Q: What does DFT-r2SCAN give for Fe7C3 (space group P63mc)?
A: The shear modulus is 97.7 GPa, the Young's modulus is 259 GPa, the Poisson ratio is 0.32, the density is 7.77 g/cm³, the hydrostatic bulk modulus is 244 GPa and the universal anisotropy index is 0.06.
Experiment gives it a density of 7.61 g/cm³ (hexagonal, 300 K) and a bulk modulus of 186 GPa (hexagonal, ferromagnetic, 300 K, powder XRD in diamond-anvil cell).

Q: What does DFT-r2SCAN give for Ta3PdCu (space group I4mm)?
A: The shear modulus is 77.7 GPa, the Young's modulus is 207 GPa, the Poisson ratio is 0.33, the density is 14.7 g/cm³, the hydrostatic bulk modulus is 207 GPa and the universal anisotropy index is 0.70.

Task: estimate the DFT-r2SCAN result for D03 V3Al.
Answer: shear modulus 80.2 GPa, Young's modulus 204 GPa, Poisson ratio 0.27, density 5.25 g/cm³, hydrostatic bulk modulus 148 GPa and universal anisotropy index 0.54

Q: What does DFT-r2SCAN give for YMgZnIn (space group F-43m, no. 216)?
A: The shear modulus is 30.8 GPa, the Young's modulus is 78.8 GPa, the Poisson ratio is 0.28, the density is 5.52 g/cm³, the hydrostatic bulk modulus is 59.4 GPa and the universal anisotropy index is 0.24.

Task: estimate the DFT-r2SCAN result for Cd2ZnO3 (space group Imm2, no. 44).
Answer: shear modulus 21.9 GPa, Young's modulus 61.8 GPa, Poisson ratio 0.41, density 6.40 g/cm³, hydrostatic bulk modulus 119 GPa and universal anisotropy index 2.7

Q: What does DFT-r2SCAN give for Tb2SnS5 (space group Pbam, no. 55)?
A: The shear modulus is 48.5 GPa, the Young's modulus is 122 GPa, the Poisson ratio is 0.26, the density is 5.91 g/cm³, the hydrostatic bulk modulus is 84.5 GPa and the universal anisotropy index is 0.10.
When it is measured, the density is 6.002 g/cm³ (orthorhombic, from X-ray cell).

Q: What does DFT-r2SCAN give for Th2B2C3 (space group C2/m, no. 12)?
A: The shear modulus is 96 GPa and the Young's modulus is 242 GPa.

Task: estimate the DFT-r2SCAN result for Pd2MoO4 (space group C2/c).
Answer: shear modulus 41 GPa and Young's modulus 109 GPa

Task: estimate the DFT-r2SCAN result for Co3Ir5 (space group C2/c).
Answer: shear modulus 137 GPa, Young's modulus 356 GPa, Poisson ratio 0.30, density 18 g/cm³, hydrostatic bulk modulus 295 GPa and universal anisotropy index 0.09

Q: What does DFT-r2SCAN give for inverse perovskite Sc3InC?
A: The shear modulus is 89.2 GPa, the Young's modulus is 208 GPa, the Poisson ratio is 0.17, the density is 4.64 g/cm³, the hydrostatic bulk modulus is 104 GPa and the universal anisotropy index is 0.00.

Q: What does r²SCAN+rVV10 give for ordered Hf1.5Zr1.5O5Se (space group Pc, no. 7)?
A: The shear modulus is 97 GPa and the Young's modulus is 248 GPa.

Task: estimate the DFT-r2SCAN result for Y3Mg3RhCuZn (space group P-6, no. 174).
Answer: shear modulus 24.9 GPa, Young's modulus 66.2 GPa, Poisson ratio 0.33, density 4.89 g/cm³, hydrostatic bulk modulus 64.0 GPa and universal anisotropy index 1.3

Task: estimate the DFT-r2SCAN result for Al2HfO5 (space group Cmcm, no. 63).
Answer: shear modulus 85.1 GPa, Young's modulus 220 GPa, Poisson ratio 0.29, density 5.87 g/cm³, hydrostatic bulk modulus 175 GPa and universal anisotropy index 0.34

Q: What does DFT-r2SCAN give for HoCuAl (space group P-62m)?
A: The shear modulus is 45.6 GPa, the Young's modulus is 117 GPa, the Poisson ratio is 0.29, the density is 7.61 g/cm³, the hydrostatic bulk modulus is 91.6 GPa and the universal anisotropy index is 0.92.

Q: What does DFT-r2SCAN give for MnP2 (space group Pnnm, no. 58)?
A: The shear modulus is 112 GPa, the Young's modulus is 254 GPa, the Poisson ratio is 0.13, the density is 4.77 g/cm³, the hydrostatic bulk modulus is 104 GPa and the universal anisotropy index is 1.4.

Q: What does r²SCAN+rVV10 give for Y2Te (space group C2/m, no. 12)?
A: The shear modulus is 31.9 GPa, the Young's modulus is 80.8 GPa, the Poisson ratio is 0.27, the density is 5.80 g/cm³, the hydrostatic bulk modulus is 57.4 GPa and the universal anisotropy index is 1.2.

Q: What does DFT-r2SCAN give for bcc Li?
A: The shear modulus is 4.5 GPa, the Young's modulus is 12.2 GPa, the Poisson ratio is 0.34, the density is 0.55 g/cm³, the hydrostatic bulk modulus is 13.0 GPa and the universal anisotropy index is 12.
Measurements on it find a shear modulus of 4.3 GPa (bcc), a Young's modulus of 11.5 GPa (bcc), a Poisson's ratio of 0.362 (bcc, 298 K, annealed), a density of 0.53 g/cm³ and a bulk modulus of 11.5 GPa (compressibility).

Q: What does r²SCAN+rVV10 give for C2H10N2O12S4Zn3 (space group C2/c)?
A: The shear modulus is 13.2 GPa, the Young's modulus is 34.2 GPa, the Poisson ratio is 0.29, the density is 2.78 g/cm³, the hydrostatic bulk modulus is 26.1 GPa and the universal anisotropy index is 0.81.

Q: What does r²SCAN+U give for Na2Mn(SO4)2 (space group C2/c, no. 15)?
A: The shear modulus is 27.0 GPa, the Young's modulus is 67.6 GPa, the Poisson ratio is 0.25, the density is 3.07 g/cm³, the hydrostatic bulk modulus is 43.9 GPa and the universal anisotropy index is 0.44.

Task: estimate the DFT-r2SCAN result for YPd5Ag4 (space group Cmmm, no. 65).
Answer: shear modulus 44 GPa and Young's modulus 120 GPa

Task: estimate the DFT-r2SCAN result for SrCu2Si (space group P6_3/mmc, no. 194).
Answer: shear modulus 36.3 GPa, Young's modulus 92.9 GPa, Poisson ratio 0.28, density 5.16 g/cm³, hydrostatic bulk modulus 67.4 GPa and universal anisotropy index 2.8

Q: What does DFT-r2SCAN give for Sc2Au3Al5 (space group Cmc2_1, no. 36)?
A: The shear modulus is 54 GPa and the Young's modulus is 139 GPa.

Task: estimate the DFT-r2SCAN result for double perovskite Ca2InNbO6.
Answer: shear modulus 83.0 GPa, Young's modulus 213 GPa, Poisson ratio 0.28, density 5.11 g/cm³, hydrostatic bulk modulus 162 GPa and universal anisotropy index 0.06

Q: What does DFT-r2SCAN give for half-Heusler ErNiSb?
A: The shear modulus is 66.3 GPa, the Young's modulus is 164 GPa, the Poisson ratio is 0.24, the density is 9.38 g/cm³, the hydrostatic bulk modulus is 103 GPa and the universal anisotropy index is 0.16.